crystal; space group; case; functional; result; expt.
Sc₇Ru₂Te₂; Imm2; -; r2SCAN; incompressibility 80 GPa; -
BiRhSe; P2₁3; Sb atom occupying a Se lattice site, in the growth that favours it most; r2SCAN with HSE06 band edges; "formation energy E_f of the defect with charge 0 for a Fermi level at the top of the valence band 1.09 eV; formation energy E_f of the defect with charge -1 for a Fermi level at the top of the valence band 1.09 eV"; -
strontium nitride fluoride; R-3m; -; r2SCAN; "optical permittivity ε_opt 4.26; phonon contribution to the static permittivity 16.2; index of refraction 2.07; linear birefringence 0.178; normal-incidence reflectance below the band gap 0.121; optical polarizability 9.37 Å³ per formula unit"; -
černýite (copper cadmium tin sulfide); -; antisite Cu on the Sn sublattice, in the growth that favours it most; r2SCAN with HSE06 band edges; formation energy E_f of the defect with charge -3 for a Fermi level at the top of the valence band 4.96 eV; -
Cu₂Zn₃Al; Fddd; -; r2SCAN; "PDOS(EF) of copper 3d orbitals per eV per atom of Cu 0.094; PDOS(EF) of zinc 3d orbitals per eV per atom of Zn 0.011; PDOS(EF) of aluminum 3p orbitals per eV per atom of Al 0.32"; -
SiSe; Pnma; -; r2SCAN+rVV10; theoretical energy gap 0.00 eV; -
Ba₂MgMoO₆; Fm-3m; -; PBEsol; "one-third of the trace of the high-frequency dielectric tensor 4.977; directionally averaged long-wavelength refractive index 2.231; birefringence (ne − no) 0.000"; -
Na₃Ce₂AgSe₆; C2/m; -; r2SCAN+rVV10 shifted to the HSE06 gap; "refractive index at 589 nm for light polarized along b 1.51; na(589 nm) 1.73; refractive index at 589 nm normal to the ab plane 2.70"; -
Ga₂SiTe; I-42d; -; r2SCAN+rVV10; "E above hull 28 meV per atom; energy of cohesion 3.53 eV atom⁻¹; ρ_calc 4.81 g/cm^3; spin-orbit-corrected formation energy per atom -0.176 eV atom⁻¹"; -
Pt₂P₃N; P2₁; -; PBEsol; V/N 13.9 Å3/atom; -
Sr2AgSi; P21/m; -; r2SCAN; "EFG tensor eigenvalue Vzz for Ag 17.5 ×10²¹ V/m²; asymmetry parameter of the electric field gradient at Ag 0.91; EFG tensor eigenvalue Vzz for Si 1.69 ×10²¹ V/m²; asymmetry parameter of the electric field gradient at Si 0.62"; -
NiPt; Pmmm; -; r2SCAN; "Js 0.54 T; degree of spin polarisation at the Fermi energy -61 %"; NiPt (disordered, Fm-3m): saturation moment per atom 0.25 μB (disordered, vibrating sample magnetometer)
Cs₂OsBr₂F₄; Fmmm; -; r2SCAN+rVV10; "occupation n_2p per F atom 5.6; centroid of the occupied F 2p PDOS (E_VBM = 0) -5.42 eV"; -
Mn₂Co₃Si; Cmmm; -; PBEsol+DMFT at 600 K with a fixed double counting; minimum of the magnetic-ion character at the VBM and at the CBM (DMFT, 0 if gapless or if the gap is set by a wide band) 0.00 %; -
CsCeHgS₃; Cmcm; -; r2SCAN+rVV10; magnetic moment 0.00 μ_B/atom; -
Pnnm CaCl2(100) on R3m Sb2TeSe2(0001); -; -; r2SCAN+rVV10; "work of separation 0.13 J m⁻²; shortest film–substrate distance 3.55 Å"; -
CsYZnSe₃; Cmcm; electrons as charge carriers; HSE06 with spin–orbit coupling; "max. power factor/τ (T = 300 K) 7.1 ×10¹⁰ W/(m K² s); max. power factor/τ (T = 600 K) 17 ×10¹⁰ W/(m K² s); max. power factor/τ (T = 900 K) 29 ×10¹⁰ W/(m K² s)"; -
Sc₅InAlN₇; R3m; -; PBEsol; elastic-constant Debye temperature TD 782.7 K; -
Sr5FeMo4O15; P1; -; r2SCAN+U; "elastic constant C24 -2.5 GPa; elastic constant C25 0.7 GPa; elastic constant C26 -1.9 GPa; elastic constant C34 9.0 GPa; elastic constant C35 1.4 GPa; elastic constant C36 -0.8 GPa"; -
Sc₄Te₄Se; C2/m; (001) face, outermost layer Te, subsurface Sc and Te; r2SCAN+rVV10; surface relaxation Δz of the outer Te atoms (relative to the slab center, outward positive) 0.04 Å; -
CaPd₂Zn₂; I4/mmm; -; PET-OMat-S (machine-learned potential); lowest ω_opt(Γ) (< 0 if imaginary) 78.24 cm^-1; -
NiPd6Sn; P4/mmm; -; r2SCAN; absolute local spin moment on Ni including SOC 1.02 μB; -
C₂H₆Br₂SSe; P2₁/c; at 1.5 GPa; r2SCAN+D3(BJ); V/N 13.6 Å3/atom; C2H6Br2SSe (P21/c) at ambient pressure: volume 14.88 Å³/atom (100 K, diffraction)
germanium monoxide; Pca2₁; Al atom occupying a Ge lattice site; r2SCAN+rVV10 with HSE06 band edges; "(0/+) thermodynamic transition level above the valence band edge 0.71 eV; (0/+) thermodynamic transition level below the conduction band edge 2.01 eV; (-/0) thermodynamic transition level above the valence band edge 1.44 eV; (-/0) thermodynamic transition level below the conduction band edge 1.27 eV"; -